BiSnAg (R-3m); r2SCAN+rVV10; distance to the convex hull: 91 meV/atom; E_coh: 2.97 eV/atom; D(EF): 0.26 per eV per atom; γ_band: 1.80 mJ/(mol K²); crystallographic density Dx: 8.44 g/cm^3; energy of formation including the spin-orbit interaction: 0.106 eV/atom
MgS (I4/mcm); r2SCAN, harmonic, at constant volume; harmonic phonon specific heat Cph at 298 K using the r2SCAN functional: 44.4 J/(mol K); vs measured: MgS (Fm-3m): heat capacity 45.6 J/(mol K) (298.15 K, evaluated compilation)
WSi (P4/nmm); r2SCAN, harmonic; upper edge divided by lower edge of the lowest-frequency gap in the r2SCAN phonon spectrum (set to 1 without a gap): 1.3; zero-point energy (r2SCAN): 46.3 meV/atom; vibrational contribution to the entropy at 298 K using the r²SCAN functional: 48.8 J/(mol K)
simple hexagonal Sn; r2SCAN meta-GGA; distance to the convex hull: 136 meV/atom; E_coh: 3.12 eV/atom; D(EF): 0.47 per eV per atom; γ_band: 1.11 mJ/(mol K²); crystallographic density Dx: 7.16 g/cm^3; energy of formation including the spin-orbit interaction: 0.138 eV/atom; vs measured: Sn (I41/amd): cohesive energy 3.12 eV per atom (0 K), Sommerfeld coefficient 1.78 mJ/(mol K²) (from the heat capacity); Sn (gray, Fd-3m): formation enthalpy -0.5 kcal/mol, or -0.0217 eV/atom (298 K); Sn (white, I41/amd): density 7298 kg/m³, or 7.298 g/cm³ (293 K)
SrRh2Si (P63/mmc); r2SCAN meta-GGA; distance to the convex hull: 10 meV/atom; E_coh: 5.11 eV/atom; D(EF): 0.44 per eV per atom; γ_band: 4.16 mJ/(mol K²); crystallographic density Dx: 7.51 g/cm^3
RuFe3Ti4 (P4/mmm); r2SCAN meta-GGA; distance to the convex hull: 15 meV/atom; E_coh: 5.25 eV/atom; D(EF): 0.20 per eV per atom; γ_band: 3.84 mJ/(mol K²); crystallographic density Dx: 7.26 g/cm^3
Zn9Ni6YCa2 (P6/mmm); r2SCAN meta-GGA; distance to the convex hull: 0.0 meV/atom; E_coh: 3.09 eV/atom; D(EF): 0.54 per eV per atom; γ_band: 23.0 mJ/(mol K²); crystallographic density Dx: 6.67 g/cm^3
TiSnSe2Te2 (P3m1), at 1.5 gigapascals; PBEsol+DMFT; electronic heat capacity coefficient: 4.404 mJ/(mol K²)
NbH (Cccm); r2SCAN meta-GGA; distance to the convex hull: 0.0 meV/atom; E_coh: 4.66 eV/atom; D(EF): 0.25 per eV per atom; γ_band: 1.18 mJ/(mol K²); crystallographic density Dx: 7.51 g/cm^3; vs measured: NbH (phase not stated): density 7.6 g/cm³
Cu3Pt (Pm-3m); DFT (PBEsol); minimum optical phonon frequency ω_min at the Γ point (imaginary modes negative): 143.9 cm^-1; average linear CTE at 300 K: 11.38 ×10⁻⁶ K⁻¹; heat-capacity-weighted average of the mode Grüneisen parameters at 300 K: 2.143; heat capacity at 300 K under constant pressure: 97.64 J/(mol K); entropy at 298.15 K: 134.04 J/(mol K)
double perovskite MoMgBa2O6; DFT (PBEsol); minimum optical phonon frequency ω_min at the Γ point (imaginary modes negative): 117.5 cm^-1; average linear CTE at 300 K: 10.70 ×10⁻⁶ K⁻¹; heat-capacity-weighted average of the mode Grüneisen parameters at 300 K: 1.703; heat capacity at 300 K under constant pressure: 203.3 J/(mol K); entropy at 298.15 K: 219.9 J/(mol K)
Au4Co16Ti3Sc (P-43m); PBEsol+DMFT; electronic heat capacity coefficient: 338.9 mJ/(mol K²)
Y4CS (P2/m); r2SCAN meta-GGA; distance to the convex hull: 58 meV/atom; E_coh: 5.48 eV/atom; D(EF): 0.40 per eV per atom; γ_band: 5.58 mJ/(mol K²); crystallographic density Dx: 4.46 g/cm^3
MoVTi2 (F-43m); r2SCAN meta-GGA; distance to the convex hull: 62 meV/atom; E_coh: 4.93 eV/atom; D(EF): 1.19 per eV per atom; γ_band: 11.24 mJ/(mol K²); crystallographic density Dx: 6.39 g/cm^3
TiIn2MnO6 (R3); r2SCAN+U; phonon entropy Sph(50 K): 11 J/(mol K); phonon entropy Sph(100 K): 46 J/(mol K); phonon entropy Sph(200 K): 127 J/(mol K); phonon entropy Sph(298 K): 197 J/(mol K); phonon entropy Sph(600 K): 350 J/(mol K); phonon entropy Sph(1000 K): 472 J/(mol K)
Pt2BaGeSi (P4/nmm); r2SCAN meta-GGA; distance to the convex hull: 102 meV/atom; E_coh: 5.23 eV/atom; D(EF): 0.48 per eV per atom; γ_band: 5.60 mJ/(mol K²); crystallographic density Dx: 10.35 g/cm^3; energy of formation including the spin-orbit interaction: -0.820 eV/atom
Sn4MnMg (I4/mcm); r2SCAN meta-GGA; distance to the convex hull: 90 meV/atom; E_coh: 2.99 eV/atom; D(EF): 0.45 per eV per atom; γ_band: 6.36 mJ/(mol K²); crystallographic density Dx: 6.63 g/cm^3; energy of formation including the spin-orbit interaction: 0.009 eV/atom
Al16Co3Zr4 (P4/mmm); r2SCAN meta-GGA; distance to the convex hull: 49 meV/atom; E_coh: 4.57 eV/atom; D(EF): 0.34 per eV per atom; γ_band: 18.4 mJ/(mol K²); crystallographic density Dx: 4.37 g/cm^3
NiBa2Po3O12 (R-3m); r2SCAN meta-GGA; distance to the convex hull: 163 meV/atom; E_coh: 4.03 eV/atom; D(EF): 0.10 per eV per atom; γ_band: 4.5 mJ/(mol K²); crystallographic density Dx: 6.63 g/cm^3; energy of formation including the spin-orbit interaction: -1.173 eV/atom
IrPt (Pmmn); PET-OMAD-S (machine-learned potential); minimum optical phonon frequency ω_min at the Γ point (imaginary modes negative): 95.77 cm^-1; average linear CTE at 300 K: 7.106 ×10⁻⁶ K⁻¹; heat-capacity-weighted average of the mode Grüneisen parameters at 300 K: 2.338; heat capacity at 300 K under constant pressure: 48.68 J/(mol K); entropy at 298.15 K: 72.64 J/(mol K)
SnNiCa (P4/nmm); r2SCAN meta-GGA; distance to the convex hull: 14 meV/atom; E_coh: 3.82 eV/atom; D(EF): 0.72 per eV per atom; γ_band: 5.07 mJ/(mol K²); crystallographic density Dx: 5.37 g/cm^3; energy of formation including the spin-orbit interaction: -0.489 eV/atom
MnBiSe3 (P21/m); r2SCAN+rVV10; distance to the convex hull: 62 meV/atom; E_coh: 3.37 eV/atom; D(EF): 0.34 per eV per atom; γ_band: 3.95 mJ/(mol K²); crystallographic density Dx: 6.58 g/cm^3; energy of formation including the spin-orbit interaction: -0.501 eV/atom
Sn2P2S6 (P21/c); r2SCAN meta-GGA; CV at 50 K: 76 J/(mol K); CV at 100 K: 135 J/(mol K); CV at 200 K: 192 J/(mol K); CV at 298 K: 217 J/(mol K); CV at 600 K: 240 J/(mol K); CV at 1000 K: 246 J/(mol K); vs measured: Sn2P2S6 (Pc): heat capacity 240 J/(mol K) (298 K)
Rh3ScB (Pm-3m); r2SCAN meta-GGA; distance to the convex hull: 0.0 meV/atom; E_coh: 6.11 eV/atom; D(EF): 0.68 per eV per atom; γ_band: 8.00 mJ/(mol K²); crystallographic density Dx: 8.84 g/cm^3